Simulation summary

compound & space group & case & measured & theory & remark & result \\
\hline
O$_4$TiV & C2/m, No. 12 & - & - & r2SCAN+U & - & EFG V$_{zz}$ (Ti) 2.14 ×10²¹ V/m²; η of the EFG at Ti 0.59; magnitude of C$_Q$(Ti) 12.8 MHz; highest pure quadrupole resonance frequency of titanium 2.64 MHz; EFG V$_{zz}$ (V) 7.03 ×10²¹ V/m²; η of the EFG at V 0.05 \\
NaGaSb4 & Pnma & temperature: 600, bands: hse06, carriers: electrons, doping: 19 & - & strained cells' stresses (r2SCAN+rVV10) & - & longitudinal modulus C$_L$ as entered in AMSET 49 GPa \\
chalcopyrite CdSnAs2 & I-42d & - & - & PBEsol & - & lowest zone-centre optic mode frequency (negative when imaginary) 40.04 1/cm \\
Ca$_5$LaZn$_6$ & Cmmm, No. 65 & - & - & r2SCAN & - & density of electronic states at ε$_F$ 0.64 per eV per atom \\
CdLiP & R$\bar{3}$m, No. 166 & - & - & SCAN & - & cell volume per atom 19.0 A^3/atom \\
Rb2PdF5 & P4/mmm & - & - & r2SCAN & - & cell volume per atom 19.3 A^3/atom \\
O$_6$Sc$_3$W & Ibca, No. 73 & - & - & r2SCAN+U & - & density 5.71 g cm⁻³ \\
HI$_2$Na & I4/mcm, No. 140 & - & - & PBEsol & - & static ε$_r$ 17.3 \\
Fe$_{20}$Lu$_2$Ta$_5$V$_3$ & I$\bar{4}$m2, No. 119 & - & - & r2SCAN & - & largest atomic magnetic moment 2.55 μ_B; J$_s$ 1.02 T; magnitude of the spin polarisation P at the Fermi energy 7 % \\
Fm-3m Tl2PtCl6(111)/P-3m1 ZrSe2(0001) & - & - & - & r2SCAN+rVV10 & - & W$_{sep}$ 0.294 J m⁻²; minimum interfacial distance 3.31 Å; dipole potential step across the interface 0.0605 eV \\
Mg8TeS7 & F-43m & - & - & r2SCAN & - & misfit strain ε on the GaAs(001) substrate (optimal simple match with symmetry preserved) 1.7 % \\
barium calcium fluoroborate & Cm, No. 8 & - & - & r2SCAN & - & strongest infrared line wavenumber 1222 1/cm; intensity of the strongest infrared line 1058 km/mol; sum of infrared (IR) band intensities 4320 km/mol; frequency of the highest polar LO mode 1324 1/cm \\
zinc telluride & P6$_3$/mmc, No. 194 & at 4 GPa & ZnTe (F-43m) at ambient pressure: volume = 28.22 Å³/atom (diffraction) & revTPSS & - & cell volume per atom 25.6 A^3/atom \\
GeIn$_7$IrO$_8$ & F$\bar{4}$3m, No. 216 & electrons as charge carriers & - & HSE06 with spin–orbit coupling & - & S at carrier concentration 1e+18 cm⁻³ and T = 600 K -353 μV K⁻¹; S at carrier concentration 1e+19 cm⁻³ and T = 600 K -170 μV K⁻¹; S at carrier concentration 1e+20 cm⁻³ and T = 600 K -54 μV K⁻¹ \\
CoMnY$_2$ & Amm2, No. 38 & - & - & r2SCAN & - & max. atomic-sphere spin moment m$_s$ 3.41 μ_B \\
Ba(BF4)F & Amm2 & - & - & r2SCAN & - & energy above the ground-state hull 18 meV atom⁻¹; cohesive energy (E$_{coh}$) 5.44 eV/atom; density 4.20 g cm⁻³ \\
OSn$_6$ & P$\bar{3}$1m, No. 162 & - & - & PBEsol & without LO-TO splitting & highest phonon wavenumber at q = 0 (without LO–TO splitting) 126 1/cm \\
CuHfW & P4/nmm, No. 129 & - & - & r2SCAN & without LO-TO splitting & highest phonon wavenumber at q = 0 (without LO–TO splitting) 216 1/cm \\
AlCu$_2$Se$_2$Te & Cmc2$_1$, No. 36 & - & - & r2SCAN & - & ħω_p 2.37 eV; rms electron group velocity at E$_F$ 3.07 ×10⁵ m/s; ρλ 28.5 ×10⁻¹⁶ Ω m²; smallest intraband plasma frequency 1.92 eV; largest principal plasma frequency 2.86 eV; electrical resistivity times electron mean free path (ρ·λ) for transport along the best axis 20.0 ×10⁻¹⁶ Ω m² \\
AuCu$_6$Sn & P$\bar{6}$m2, No. 187 & - & - & r2SCAN & - & formation energy per atom 0.00 eV/atom \\
sodium indate & R$\bar{3}$m, No. 166 & electrons as charge carriers & - & r2SCAN with spin–orbit coupling & - & S at carrier concentration 1e+18 cm⁻³ and T = 600 K -430 μV K⁻¹; S at carrier concentration 1e+19 cm⁻³ and T = 600 K -238 μV K⁻¹; S at carrier concentration 1e+20 cm⁻³ and T = 600 K -84 μV K⁻¹ \\
Sc6Cu2Ag & Immm & - & - & r2SCAN & - & n(Sc 3d) per atom summed over filled states 1.9; E$_F$-referenced center of mass of the occupied Sc 3d partial DOS -1.18 eV; n(Cu 3d) per atom summed over filled states 9.7; E$_F$-referenced center of mass of the occupied Cu 3d partial DOS -3.60 eV; n(Ag 4d) per atom summed over filled states 9.7; E$_F$-referenced center of mass of the occupied Ag 4d partial DOS -5.21 eV \\
Ga$_{12}$Mg$_4$Ni & Im$\bar{3}$m, No. 229 & - & - & r2SCAN & - & cell volume per atom 17.2 A^3/atom \\
CaLaMg14 & P-6m2 & - & - & r2SCAN & - & bare conduction-electron plasma energy E$_p$ 3.20 eV; lowest principal unscreened plasma frequency 2.32 eV; position of the lowest plasmon resonance 10.66 eV; plasmonic quality factor −ε$_1$/ε$_2$ at 633 nm 1.9; solar absorptance of an opaque sample 18 %; T$_{lum}$ (film thickness 10 nm) 28 % \\